Computed values

compound; space group; experimental value; functional; result
gallium tantalum vanadium oxide (GaTaVO6); P4_2nm, No. 102; -; r2SCAN+U shifted to the HSE06 gap; "static refractive index n(0) 2.25; electronic contribution to the dielectric constant 5.06; real part of the complex refractive index at 589 nm 2.33; optical anisotropy Δn in the long-wavelength limit 0.049; birefringence Δn at 589 nm 0.043; Abbe value 20"
magnesium plutonium fluoride (MgPuF5); C2/c, No. 15; -; r2SCAN shifted to the HSE06 gap; "static refractive index n(0) 1.46; electronic contribution to the dielectric constant 2.14; real part of the complex refractive index at 589 nm 1.47; optical anisotropy Δn in the long-wavelength limit 0.023; birefringence Δn at 589 nm 0.025; Abbe value 80"
Yb2Si2O7; C2/m; refractive index = 1.758 (keiviite-(Yb), thortveitite type, single crystal, at 589 nm, middle principal value, natural mineral, some Y substitution); r2SCAN shifted to the HSE06 gap; "static refractive index n(0) 1.67; electronic contribution to the dielectric constant 2.78; real part of the complex refractive index at 589 nm 1.68; optical anisotropy Δn in the long-wavelength limit 0.042; birefringence Δn at 589 nm 0.044; Abbe value 71"
CaMn3Sn4O12; Im-3; -; r2SCAN+U shifted to the HSE06 gap; "static refractive index n(0) 1.99; electronic contribution to the dielectric constant 3.95; real part of the complex refractive index at 589 nm 2.05; photon energy hν at the 1 per micron onset of direct absorption 2.73 eV; calculated offset of the absorption onset above the band gap 0.90 eV; photon energy hν at the 10 per micron onset of direct absorption 4.49 eV"
Zn2GaCr3Se8; R-3m; -; r2SCAN shifted to the HSE06 gap; "static refractive index n(0) 3.06; electronic contribution to the dielectric constant 9.35; real part of the complex refractive index at 589 nm 3.93; optical anisotropy Δn in the long-wavelength limit 0.017; birefringence Δn at 589 nm 0.126; photon energy hν at the 1 per micron onset of direct absorption 1.42 eV"
VBO4; I-4; -; r2SCAN shifted to the HSE06 gap; "static refractive index n(0) 1.89; electronic contribution to the dielectric constant 3.57; real part of the complex refractive index at 589 nm 1.95; optical anisotropy Δn in the long-wavelength limit 0.008; birefringence Δn at 589 nm 0.011; Abbe value 20"
zinc aluminum oxide (ZnAl10O16); R3m, No. 160; -; r2SCAN shifted to the HSE06 gap; "static refractive index n(0) 1.70; electronic contribution to the dielectric constant 2.88; real part of the complex refractive index at 589 nm 1.71; optical anisotropy Δn in the long-wavelength limit 0.010; birefringence Δn at 589 nm 0.010; Abbe value 79"
α-BiB3O6; -; refractive index = 1.7585 (single crystal, least principal value), electronic permittivity = 2.9 (monoclinic, single crystal, along b, 300 K, polarized IR reflectivity); r2SCAN shifted to the HSE06 gap; "static refractive index n(0) 1.80; electronic contribution to the dielectric constant 3.25; real part of the complex refractive index at 589 nm 1.83; optical anisotropy Δn in the long-wavelength limit 0.120; birefringence Δn at 589 nm 0.128; Abbe value 42"
C14H14ClNO4; P-1, No. 2; -; r2SCAN+rVV10 shifted to the HSE06 gap; "static refractive index n(0) 1.83; electronic contribution to the dielectric constant 3.34; real part of the complex refractive index at 589 nm 1.93; optical anisotropy Δn in the long-wavelength limit 0.514; birefringence Δn at 589 nm 0.672; photon energy hν at the 1 per micron onset of direct absorption 2.73 eV"
sodium calcium neptunium telluride (Na2CaNpTe4); P2/m, No. 10; -; r2SCAN+rVV10 shifted to the HSE06 gap; "static refractive index n(0) 2.66; electronic contribution to the dielectric constant 7.10; real part of the complex refractive index at 589 nm 2.83; optical anisotropy Δn in the long-wavelength limit 0.256; birefringence Δn at 589 nm 0.202; photon energy hν at the 1 per micron onset of direct absorption 1.54 eV"
C10H17ON; P1; -; r2SCAN+rVV10 shifted to the HSE06 gap; "static refractive index n(0) 1.59; electronic contribution to the dielectric constant 2.54; real part of the complex refractive index at 589 nm 1.61; optical anisotropy Δn in the long-wavelength limit 0.095; birefringence Δn at 589 nm 0.100; Abbe value 67"
(NH4)4Rh(NO3)Cl6; R32, No. 155; -; r2SCAN+rVV10 shifted to the HSE06 gap; "static refractive index n(0) 1.79; electronic contribution to the dielectric constant 3.20; real part of the complex refractive index at 589 nm 1.83; optical anisotropy Δn in the long-wavelength limit 0.061; birefringence Δn at 589 nm 0.066; Abbe value 25"